DFT results

Q: What does revPBE give for δ′-NbN [P63/mmc] (+2.4% biaxial strain in the (0001) plane, other dimensions held)?
A: The calculated band gap is 0.00 eV.
Experiment gives unstrained NbN (δ, cubic, Fm-3m) a band gap of 0 eV (a metal, no gap).

Q: What does r²SCAN give for B2 TiRu (pressurized to 1.5 GPa)?
A: The calculated band gap is 0.00 eV.
When TiRu (B2, Pm-3m) at ambient pressure is measured, the band gap is 0 eV (a metal, no gap).

Q: What does LDA (VWN) give for zinc copper germanide (ZnCu$_{2}$Ge) [Fm-3m]?
A: The calculated band gap is 0.00 eV.

Q: What does PBEsol+D3(BJ) give for CaF2 [Fm-3m] (+1% uniaxial strain along [001])?
A: The calculated band gap is 7.30 eV.
In the lab, unstrained CaF2 (Fm-3m) shows a band gap of 12.0 eV (298 K).

Task: estimate the PBE result for copper indium hafnium sulfide (CuInHfS$_{3}$) [Cmcm].
Answer: calculated band gap 0.84 eV

Task: estimate the r2SCANh result for Sr2CuO2Br [R-3m].
Answer: calculated band gap 3.83 eV

Task: estimate the r²SCAN result for europium magnesium antimonide (EuMg$_{2}$Sb$_{2}$) [P-3m1] (constrained to the CaMg$_{2}$Sb$_{2}$ lattice).
Answer: calculated band gap 0.00 eV

Task: estimate the HSE06 result for monoclinic NaBePO4 [P21/c].
Answer: calculated band gap 7.44 eV

Q: What does PBE give for barium zirconium oxide (Ba$_{4}$Zr$_{3}$O$_{10}$) [I4/mmm] (spin polarisation off)?
A: The calculated band gap is 3.17 eV.

Task: estimate the PBE result for SnSi7 [P-43m].
Answer: calculated band gap 0.21 eV

Task: estimate the PBEsol+D3(BJ) result for 2H-SnS$_{2}$.
Answer: calculated band gap 0.97 eV
Experiment gives it a band gap of 2.3 eV (hexagonal).

Q: What does GW (G0W0 from PBE) give for half-Heusler ScNiSb ((001) biaxial strain, ε$_{∥}$ = +2.25%, ε$_{⊥}$ = 0)?
A: The calculated band gap is 0.54 eV.
In experiments on unstrained ScNiSb (F-43m), the band gap is 0.38 eV (Arrhenius fit of resistivity).

Task: estimate the B3LYP result for Cd2SnGeO6 [R3] (at 4 GPa).
Answer: calculated band gap 2.81 eV

Q: What does DD-r2SCANH with spin-orbit coupling give for KLaSn2O6 [Pmn21]?
A: The calculated band gap is 4.47 eV.

Task: estimate the HSE06 result for Cs4I3Cl [P4/mmm].
Answer: calculated band gap 4.83 eV

Task: estimate the r2SCAN+rVV10 result for cesium barium iodide (Cs$_{4}$BaI$_{6}$) [Immm].
Answer: calculated band gap 3.91 eV

Task: estimate the PBE0@PBE result for hexagonal La$_{2}$O$_{3}$ [P-3m1].
Answer: calculated band gap 6.47 eV
In the lab, it shows a band gap of 5.7 eV.

Task: estimate the HSE06 result for RbLu$_{3}$O$_{4}$F$_{2}$ [P-3m1].
Answer: calculated band gap 4.35 eV

Q: What does PBE give for cesium sodium iron oxide (CsNaFe$_{2}$O$_{4}$) [Pma2]?
A: The calculated band gap is 1.71 eV.

Q: What does optB86b-vdW give for L12 PdCu$_{3}$ ((001) in-plane biaxial strain of +1.6%)?
A: The calculated band gap is 0.00 eV.
When unstrained PdCu3 (Fm-3m) is measured, the band gap is 0 eV (a metal, no gap).

Q: What does r2SCAN+rVV10 give for ordered CuTe$_{0.5}$Se$_{1.5}$ [P6$_{3}$cm]?
A: The calculated band gap is 0.47 eV.

Q: What does PBE give for ordered Ga$_{0.5}$Al$_{0.5}$N [R3m] (ε_[1-100] = +1%, uniaxial)?
A: The calculated band gap is 2.44 eV.

Task: estimate the PBE0@PBE result for SrGaSiH [P3m1] ((0001) in-plane biaxial strain of -1%).
Answer: calculated band gap 1.48 eV

Task: estimate the r²SCAN result for thorium titanium tin oxide (Th$_{2}$Ti$_{2}$Sn$_{2}$O$_{3}$) [I4/mmm].
Answer: calculated band gap 0.00 eV